Simulation summary

formula  symmetry  system  lab value  method  result
tetragonal Li-Hg-In compound Li2Hg2In  P4/mbm  -  -  r2SCAN  solar absorptance of a flat surface 19 %; localised surface plasmon Q factor (−ε1/ε2) for 300 nm light 2.25; spectral reflectance at 300 nm 75 %; visible light transmittance of a film 10 nm thick 28 %; ΔR between polarizations at 300 nm 7 points
rhombohedral sodium cobalt hydride Na3CoH6  R-3  -  -  r2SCAN, of the electrons alone, at long wavelengths  refractive index 1.821; refractive index anisotropy (Δn) 0.002
K2TiP2  Ibam  -  -  r2SCAN+rVV10  mass density 2.17 g/cm3; signed distance to the hull of all other phases (positive above) 3 meV per atom; cohesion energy 3.59 eV/atom
tetragonal magnesium zinc oxide MgZn2O3  I-4m2  -1% equibiaxial strain in (100)  -  PET-MAD-S 1.6 (machine-learned potential)  mean κ_lat (T = 300 K) 36.76 W/m-K; phonon thermal conductivity perpendicular to the c-axis at 300 K 41.18 W/m-K; average lattice thermal conductivity of the isotopically pure crystal at 300 K 39.92 W/m-K
low kalsilite (KAlSiO4)  -  -  bulk modulus = 58.6 GPa (powder, synchrotron X-ray diffraction to 6.1 GPa at room temperature)  r2SCAN  bulk modulus B0 65 GPa
trigonal ZrGeO4 (zirconium germanate)  P321  under 0.5 GPa pressure  ZrGeO4 (I41/a) at ambient pressure: volume = 10.41 Å³/atom (diffraction)  rigid-ion Morse (force field)  atomic volume 24.0 Å3/atom
ThGeO4  I41/a  -  -  r2SCAN+rVV10  magnetic moment per atom 0.00 μB/atom
orthorhombic U2CSe2  Pnma  -  -  r2SCAN+rVV10  formation enthalpy -1.04 eV/atom